Compound, Space group, expt., Functional, Result
TlLaO3, Pnma, -, HSE06, calculated minimum direct energy gap 1.93 eV
Ag2CuPTe4, #82, -, HSE06, calculated minimum direct energy gap 0.53 eV; bandgap calculated with spin–orbit coupling (SOC) 0.34 eV; calculated direct band gap with SOC 0.35 eV
KCd4V3O12, Cc, -, HSE06, calculated minimum direct energy gap 4.09 eV; bandgap calculated with spin–orbit coupling (SOC) 3.97 eV
chalcopyrite zinc silicon arsenide, -, "smallest direct gap 2.13 eV (chalcopyrite, 298 K), band gap 1.7 eV, density 4.7 g/cm³ (chalcopyrite)", HSEsol, calculated minimum direct energy gap 1.66 eV; bandgap calculated with spin–orbit coupling (SOC) 1.59 eV; ρ 4.79 g/cm^3; ΔE vs. competing phases -106 meV/atom